DFT results

triclinic Co19Ge12 in P1 by r2SCAN → mean Bader basin volume (Co) 11.1 Å³, mean Bader basin volume (Ge) 14.3 Å³
tetragonal Au5Cu4Pt in P4/mmm by r2SCAN → permittivity at 633 nm (ε1) -11, permittivity at 633 nm (ε2) 11
rhombohedral Ga2Co5Sm2 in R-3m by r2SCAN → volume 15.4 Å³/atom
rhombohedral NiSiO3 in R-3, -1.5% axial strain in the [0001] direction by HSE06 → lowest optical phonon at the zone centre (negative if imaginary) 210.7 cm⁻¹
monoclinic CoMgGe2O6 in P2_1/c by r2SCAN+U → mean electron effective mass 0.39 m_e
Li2TlPS4 in I-42m by r2SCAN → field gradient Vzz (P) -0.35 ×10²¹ V/m², field gradient's asymmetry (P) 0.00, field gradient Vzz (S) 18.9 ×10²¹ V/m², field gradient's asymmetry (S) 0.01, quadrupole coupling size (S) 31.7 MHz, highest NQR line (S) 15.9 MHz
tetragonal CuRh5Sc4 in P4/mmm by r2SCAN → reflectance (450 nm) 38 %, reflectance (550 nm) 45 %, reflectance (633 nm) 54 %, reflectance (650 nm) 55 %
tetragonal Ga2Ru3Nb in P4/mmm by r2SCAN → plasma frequency 4.42 eV, rms Fermi velocity 5.87 ×10⁵ m/s, resistivity times mean free path 15.4 ×10⁻¹⁶ Ω m², lowest plasma frequency 3.93 eV, highest plasma frequency 4.64 eV, resistivity times mean free path along best axis 14.8 ×10⁻¹⁶ Ω m²
Pb4SiO4Br4 in P21/c by r2SCAN → mean Bader charge (Pb) 1.35 e, mean Bader charge (Si) 3.29 e, mean Bader charge (O) -1.52 e, mean Bader charge (Br) -0.66 e
rhombohedral NpLuO4 in R-3m by r2SCAN → mean electron effective mass 8.80 m_e
monoclinic SrCuSe2O6 in C2/c by r2SCAN → calculated least direct gap 1.86 eV
tetragonal AlTiZrHf in I-4m2 by r2SCAN → elastic constant (C11) 147 GPa, elastic constant (C12) 107 GPa, elastic constant (C13) 61.4 GPa, elastic constant (C33) 128 GPa, elastic constant (C44) 67.4 GPa, elastic constant (C66) 102 GPa
hexagonal MnB2 in P6/mmm, Ga_B, 1 of 16 replaced by PBEsol+DMFT → largest lasting moment of a d shell in the paramagnet 1.509 μB, largest instantaneous moment of a d shell 2.345 μB
amorphous Ta0.95Si0.05O2.48 by r2SCAN+rVV10 (remark: a learned potential made the glass) → harmonic heat capacity (500 K) 0.355 J/(g K), harmonic heat capacity (600 K) 0.369 J/(g K)
CaAu3 in Pmmn by r2SCAN → interband ε2 (3 eV) 5.7, interband ε2 (5 eV) 5.3
As2Ir2O7 in Fd-3m by WC → density of states within about 0.4 eV of the Fermi level 0.330 states/eV per atom
alpha-SnSe in Pnma, (101) surface, ending in half a plane of Sn over Sn, from the bulk band edges by HSE06 → surface ionization energy 4.81 eV; vs measured: SnSe (orthorhombic (GeS-type, Pnma)): surface ionisation energy = 4.92 eV ((100) face, XPS secondary cut-off)
orthorhombic ScLa2SbO7 in Imma, electrons by HSE06 + SOC → Seebeck coefficient at 300 K (doping 1e+18 per cm³) -416 μV/K, Seebeck coefficient at 300 K (doping 1e+19 per cm³) -225 μV/K, Seebeck coefficient at 300 K (doping 1e+20 per cm³) -76 μV/K
fluoborite (Mg3BO3F3) by DD-r2SCANH → calculated band gap 10.54 eV
rhombohedral ordered Ba0.5Ca0.5Bi2O4 in R3m by r2SCAN → energy above hull 129 meV/atom, cohesive energy 4.29 eV/atom, density 7.39 g/cm³, formation energy with spin-orbit coupling -1.595 eV/atom
FeCrF6 in R-3 by r2SCAN+U → other spins edge below the valence band top 1.53 eV, other spins edge above the conduction band bottom 2.51 eV
Ba3Tb2O5Cl2 in I4/mmm by r2SCAN (remark: 4f levels left out) → energy above hull 6 meV/atom, density 5.93 g/cm³
triclinic AlGaZnTe3Se in P1, holes by r2SCAN + SOC → Seebeck coefficient at 600 K (doping 1e+18 per cm³) 565 μV/K, Seebeck coefficient at 600 K (doping 1e+19 per cm³) 371 μV/K, Seebeck coefficient at 600 K (doping 1e+20 per cm³) 204 μV/K, Seebeck coefficient at 600 K (doping 1e+21 per cm³) 91 μV/K
ZnSeO3 in Pnma, Cu on Zn's site by r2SCAN with HSE06 band edges → emission width at 300 K (hole capture at charge -1) 0.53 eV
orthorhombic ordered ZrSe0.5S1.5 in Pmn2_1 by HSE06 + SOC → undoped carriers of each sign (900 K) 2.7e+16 per cm³
Co2MnSn(111) on a TiSi2(010) [Fddd] substrate by r2SCAN+rVV10 → work of separation 4.81 J/m², shortest distance across 2.13 Å, contact potential -0.222 eV
orthorhombic Al3FeHf2 in Pmna, double counting: fixed, kelvin: 600 by r2SCAN+DMFT at 600 K with a fixed double counting → magnetic ions' share of the states at the poorer edge of the gap by DMFT, taken as 0 if there is no gap or a wide band sets it 0.00 %
cubic IrNiB in F-43m by r2SCAN → permittivity at 633 nm (ε1) -13, permittivity at 633 nm (ε2) 23
rhombohedral PtRh3Sc4 in R-3m by r2SCAN → interband ε2 (0.5 eV) 64, interband ε2 (0.75 eV) 25, interband ε2 (1 eV) 21, interband ε2 (1.25 eV) 15, interband ε2 (1.5 eV) 14, interband ε2 (2 eV) 8.8
tetragonal Mn2TbGe2 in I4/mmm by r2SCAN → largest spin moment within a sphere without 4f moments 3.53 μB
rhombohedral Ce3BaK2O8 in R3m by r2SCAN + SOC → valence spin splitting 4 meV, conduction spin splitting 0.00 meV
L10 NiFe by HSE03 → net magnetic moment 1.80 μB/atom; vs measured: Fe0.5Ni0.5 (alloy, Fm-3m): saturation moment per atom = 1.56 μB (single crystal, 300 K, disordered, volume magnetization)